Q: What does DFT (r2SCAN) give for the Cd4MgSe5 (100) surface (I-4) (14.4 Å thin film)?
A: The E_vac − E_VBM is 5.82 eV.

Q: What does DFT (r2SCAN) give for Au2MgNi (P4/mmm)?
A: The plasma energy ħω_p is 5.27 eV, the Fermi-surface rms average of v_F is 8.38 ×10⁵ m/s, the bulk resistivity × electron mean free path is 15.3 ×10⁻¹⁶ Ω m², the minimum unscreened plasma frequency is 3.93 eV, the maximum plasma frequency is 5.83 eV and the resistivity scaling figure of merit ρλ for the best axis is 12.6 ×10⁻¹⁶ Ω m².

Q: What does r2SCAN+U+rVV10 give for Cl8Cr3Li (R-3m)?
A: The crystallographic density D_x is 2.91 g/cm^3.

Task: estimate the r2SCAN+SOC result for electrons in Ho2O2Se (P-3m1).
Answer: peak τ-scaled power factor σS²/τ at room temperature 6.7 ×10¹⁰ W/(m K² s), peak τ-scaled power factor σS²/τ at 600 K 22 ×10¹⁰ W/(m K² s) and peak τ-scaled power factor σS²/τ at 900 K 40 ×10¹⁰ W/(m K² s)

Task: estimate the hybrid DFT (HSE06) result for GeO6Pb2Ti (P4mm).
Answer: calculated band-gap energy 3.10 eV

Task: estimate the DFT-LDA result for BGeO2 (C2) (compare: mixture).
Answer: calculated LDA band gap 0.00 eV

Task: estimate the DFT (r2SCAN) result for Bi6La4Rh7 (Im-3m) (remark: metallic, and in good metals electrons carry most of the heat).
Answer: Wiedemann–Franz estimate of κ_e at room temperature 6.9 W/(m K), bulk-to-shear modulus ratio 2.49, compressional wave velocity 3.82 km/s, sound velocity v_T (shear mode) 1.95 km/s, average speed of sound 2.19 km/s, θ_D 230 K and minimum lattice contribution to the thermal conductivity 0.54 W/(m K)

Q: What does DFT (r2SCAN) give for CoNiZn2 (P4/mmm)?
A: The electronic density of states at the Fermi level N(E_F) is 0.38 per eV per atom.

Task: estimate the CHGNet 0.3.0 (machine-learned potential) result for CoIr7Ru4 (C2) (-2.4% uniaxial deformation along [010]).
Answer: atomic volume 13.9 Å^3/atom

Q: What does DFT (r2SCAN) give for the potassium hexafluorophosphate (11-20) surface (R-3) (7.3 Å thin film)?
A: The γ_surf is 0.12 J m⁻².

Q: What does r2SCAN shifted to the HSE06 gap give for AcCdOP (P4/nmm)?
A: The long-wavelength refractive index is 2.82, the ε_∞ is 7.93, the 589 nm refractive index is 3.21, the static electronic birefringence is 0.116, the Δn at 589 nm is 0.308 and the direct optical absorption onset E_onset at 1 μm⁻¹ is 2.14 eV.

Q: What does r2SCAN+rVV10 give for Yb2CdSe4 (Fd-3m)?
A: The D(E_F) with spin-orbit interaction is 0.86 per eV per atom.

Task: estimate the DFT (r2SCAN) result for Au4GaLa (Cmcm).
Answer: bare conduction-electron plasma energy E_p 4.60 eV, lowest bare plasma energy over all polarisations 3.50 eV, lowest volume plasmon energy E_p 11.74 eV, localized surface plasmon resonance quality factor −ε_1/ε_2 at 633 nm 0.77, solar energy absorption of an opaque layer 33 % and fraction of daylight transmitted by a 10-nm-thick film 33 %

Task: estimate the PBEsol+D3 result for CO2 (P42/mnm) (at 1 GPa).
Answer: atomic volume 12.7 Å^3/atom
In experiments on CO2 (Pa-3) at ambient pressure, the volume is 14.82 Å³/atom (150 K, diffraction).

Q: What does vdW-DF-cx give for BiFeO4 (I41/a) (at 6 GPa)?
A: The mean density of states in a window of roughly ±0.4 eV centred on E_F is 0.334 states/eV per atom, the spin polarization P close to the Fermi level is 51.87 % and the max. atomic spin moment m_s is 2.471 μ_B.

Task: estimate the r2SCAN+rVV10 result for amorphous Ta58Si19Ti16Hf7 oxide (remark: a learned potential made the glass; this method failed its lab check; its conductivities tend to be low).
Answer: Allen–Feldman (AF) thermal conductivity at room temperature 0.692 W/(m K) and thermal diffusivity at room temperature 0.323 mm²/s